HSE06 predicts that SnSi3Ge6 in Cm, No. 8 (at 8 gigapascals) has a computed direct band gap of 1.005 eV.
HSE06@PBE gives a 2D sheet of hafnium tin sulfide (HfSn2S6) in C2/m, No. 12 (layer count 1) a computed direct band gap of 2.457 eV.
WC gives Na2InPS4 in I-42m a computed direct band gap of 2.386 eV.
r2SCAN predicts that Ge2Te5 in C2/m, No. 12 ([100]–[010] shear strain: +5.4%) has a computed direct band gap of 0.173 eV.
LAK predicts that zinc indium tin nitride (ZnIn2SnN4) in Pm, No. 6 (remark: doubtful: the gap is so narrow that the bands may be crossed or inverted) has a computed direct band gap of 0.058 eV.
DD-r²SCANH predicts that Cs6TeSO8F2 in F-43m, No. 216 has a computed direct band gap of 6.772 eV.
GFN1-xTB (tight binding) gives wurtzite SiGe ([11-20]–[0001] shear strain: +1.2%) a computed direct band gap of 1.040 eV.
HSE06 gives B1 yttrium mononitride a computed direct band gap of 1.550 eV. Experimentally, it has a smallest direct gap of 1.45 eV (powder, optical absorption edge).
PBEsol gives Cs2Pb2AsP in R3m, No. 160 a computed direct band gap of 0.815 eV.
r²SCANh predicts that ScGa5N6 in P3m1 (on the lattice of ScAl5N6) has a computed direct band gap of 3.695 eV.
PBEsol gives the (110) surface of Ag3Zn2F8 in C2/m (11.1 Å film) (remark: doubtful: the gap is so narrow that the bands may be crossed or inverted) a computed direct band gap of 0.032 eV.
B3PW91 predicts that AgCu2PS4 in Pmn21, No. 31 ((001) biaxial strain, ε = +0.8%) has a computed direct band gap of 2.892 eV.